By experiment, one obtains for Ti3Sb (I4/mcm, 32 atoms per cell, experimental cell quoted from ICSD entry 43355) a unit-cell volume of 576 Å³.
Measurements on SmCuO2 (R-3m, hexagonal axes, Z = 3, powder XRD) yield a unit-cell volume of 198 Å³.
By experiment, one obtains for ZnP2O6 (Cc, 72 atoms per cell, 293 K, diffraction) a unit-cell volume of 948 Å³.
Measurements on PaAs2 (P4/nmm, Z = 2) yield a unit-cell volume of 129 Å³.